DFT results

Ac₅N₆Np [C2/m] by DFT-r2SCAN => abs(m_spin) on Np (SOC) 2.08 μ_B, total spin magnetization with SOC 2.85 μB per formula unit
Hg2Ta2O7 [Fd-3m] by r2SCANh => calculated Eg^dir 2.46 eV, calculated Eg (with SOC) 1.78 eV, D_calc 10.18 g/cm³, formation energy ΔEcp relative to the most competing phases -24 meV/atom; vs expt.: band gap = 1.8 eV (n-type electrode)
Na2PtO2 [Immm] by r2SCAN shifted to the HSE06 gap => refractive index along the a axis at 589 nm 2.26, refractive index at 589 nm for light polarized along b 2.09, index of refraction for c-polarized light (589 nm) 2.08
zinc-blende InSb [F-43m], on the r2SCAN+rVV10 structure by DD-r2SCANH (remark: without spin–orbit coupling, which may invert its bands) => calculated bandgap energy 0.35 eV; vs expt.: band gap = 0.17 eV (zincblende, 300 K)
Ti(0001) [P6₃/mmc]/GaSb(110) [F-43m] stack by r2SCAN+rVV10 with HSE06 band edges (remark: this method failed a lab check: a barrier's change between two metals on one substrate) => electron injection barrier 0.309 eV, hole injection barrier 0.305 eV
H₂KPdRb [I4mm] by r2SCAN shifted to the HSE06 gap => long-wavelength index of refraction 2.16, high-frequency dielectric constant ε∞ 4.66, n(589 nm) 3.10, zero-frequency electronic birefringence Δn(0) 0.373, Δn at 589 nm 1.526, direct absorption onset at α = 1 μm⁻¹ 2.03 eV
VW [Pm-3m] by DFT-r2SCAN => calculated Eg (with SOC) 0.00 eV
CuScS2 [C2/m] by DFT-HSE06 => calculated Eg^dir 1.97 eV, calculated Eg (with SOC) 1.74 eV; vs expt.: CuScS2 (P3m1): smallest direct gap = 2.3 eV (optical absorption), band gap = 2.05 eV (powder, diffuse reflection spectroscopy)
O₈PdSrV₂ [P-3m1] by DFT-r2SCAN => ratio of bulk modulus to shear modulus 4.23, compressional wave velocity 5.22 km/s, speed of sound (transverse waves) 2.21 km/s, average sound speed v_avg 2.50 km/s, characteristic Debye temperature Θ 304 K, minimum lattice thermal conductivity 0.89 W m⁻¹ K⁻¹
F₃FeTl [Cmmm] by r2SCAN+U => antiferromagnetic ordering temperature 92 K, mean-field transition temperature TMF 130 K, Curie-Weiss temperature θCW -142 K, magnon bandwidth W 17 meV, spin-wave velocity vsw (maximum) 6.2 km/s; vs expt.: F3FeTl (Pm-3m): Néel temperature = 100 K
GeO₄Si [P1] by MACE-MPA-0 (machine-learned potential) => lowest optical-branch frequency at the BZ center (negative for an imaginary mode) 56.32 cm⁻¹
monolayer PtS2 on Cr(110) by r2SCAN+rVV10 (remark: the sheet didn't stay whole) => rigid work of separation 2.62 J/m2, interfacial spacing 1.99 Å, WF of the contact 4.94 eV, vacuum-level shift ΔE_vac upon sheet adsorption 0.491 eV
Ag₂Cl₆MnSn [R-3] by DFT-HSE06 => calculated Eg^dir 3.89 eV, calculated Eg (with SOC) 3.78 eV
gamma-CMo [P-6m2], sheared by +5.4% between the [0001] and [11-20] axes by DFT-HSE06 => electronic density of states near the Fermi level (within about 0.2 eV) 0.160 states/eV per atom, mean Fermi velocity ⟨vF⟩ 6.386 10⁵ m/s, strain-induced change in total energy 27.39 meV/atom, shearing stress (τ) 15.91 GPa
1L-CaFI/1L-PtSe₂ by HSE06 with r2SCAN's spin-orbit shift => calculated band gap of the bottom layer 1.74 eV, calculated band gap of the top layer 5.25 eV
WS₂(0001) [P6₃/mmc]/C(110) [Fd-3m] interface by r2SCAN+rVV10 => shortest film–substrate distance 3.28 Å
Ga₂Y₃Zn₄ [C2/m] by DFT-r2SCAN => Vzz at the Ga nucleus 5.34 ×10²¹ V/m², Ga quadrupolar asymmetry parameter ηQ 0.06, magnitude of e²qQ/h at the Ga site 22.1 MHz, highest nuclear quadrupole resonance frequency of gallium 11.1 MHz
AlCuTe₂ [R3m], uniaxial [1-100] strain of +1.5% by DFT-PBEsol => lowest optical-branch frequency at the BZ center (negative for an imaginary mode) 37.96 cm⁻¹
CsZnInCl4 [P21/m] by r2SCAN+rVV10 => first-neighbor distance r(Zn–Cl) 2.24 Å, first-neighbor distance r(In–Cl) 2.96 Å, first-neighbor distance r(Cs–Cl) 3.39 Å
MnRu₂Zn [P4/mmm] by DFT-r2SCAN => product of resistivity and electron mean free path along the least favourable axis 33.6 ×10⁻¹⁶ Ω m²
Ba6Sb2N [Cmce] by r2SCAN+rVV10 => D_calc 4.91 g/cm³
La₂PdRu [Amm2] by DFT-r2SCAN => modulus of rigidity 18.1 GPa, Young's modulus of elasticity 49.8 GPa, Poisson's ratio ν 0.38, D_calc 8.25 g/cm³, bulk modulus B 66.9 GPa, universal anisotropy 1.5
SnPt2STe4Se [Cm] by r2SCAN+D3(BJ) => electronic density of states near the Fermi level (within about 0.2 eV) 0.156 states/eV per atom
F₂GeOSn [C2/m], T = 300 K by r2SCAN+rVV10 => Λ_median of heat-carrying phonons 12 nm, median group velocity of heat-carrying phonons 1.7 km/s, median phonon lifetime (heat-carrying modes) 6.7 ps
Yb2HgO4 [C2/m] by DFT-r2SCAN => distance to the convex hull 10 meV/atom, atomisation energy per atom 4.85 eV per atom, D_calc 10.22 g/cm³, formation energy per atom including spin-orbit coupling -2.622 eV per atom
Cd₃HgSTe₃ [Pm], at a pressure of 1.5 GPa by DFT-HSE06 => cell volume per atom 31.7 Å³/atom
La4ZnGa3 [I4/mmm] by DFT-r2SCAN => electron occupation of the 4s subshell per gallium atom 1.2, centroid of the occupied Ga 4s PDOS (EF = 0) -5.80 eV, electron occupation of the 4p subshell per gallium atom 2.0, centroid of the occupied Ga 4p PDOS (EF = 0) -1.31 eV
Pb₃SeSnTe₃ [P4/mmm] by DFT (LDA) => heat of formation -0.38 eV per atom
BrCrLi₆O₅ [I-4m2] by r2SCAN+U => basal-plane hole effective mass 4.9 m_0
HgMg₂Ti [P4/mmm] by MS2 => calculated bandgap energy 0.00 eV
BeO₄Zn₃ [Pmn2₁], hole carriers by HSE06+SOC => thermoelectric power (TEP) at 900 K with doping of 1e+18 per cubic centimetre 797 uV/K, thermoelectric power (TEP) at 900 K with doping of 1e+19 per cubic centimetre 598 uV/K, thermoelectric power (TEP) at 900 K with doping of 1e+20 per cubic centimetre 402 uV/K, thermoelectric power (TEP) at 900 K with doping of 1e+21 per cubic centimetre 218 uV/K
Al₄Co₂IrNi [R-3m] by DFT-r2SCAN => heat of formation -0.71 eV per atom